First-principles data

HSE06 hybrid DFT run on WRb₂O₄ (No. 12) finished: volume = 21.1 Å³/atom; vs expt.: volume 20.38 Å³/atom (diffraction)
r2SCAN meta-GGA run on Sr₃N₂ (No. 12) finished: volume = 21.3 Å³/atom